Values from experiment

[experimental] Co3AgP3H2O12 (C2/c, Z = 4, 293 K, diffraction): unit cell volume = 878.9 Å³, or 10.46 Å³ per atom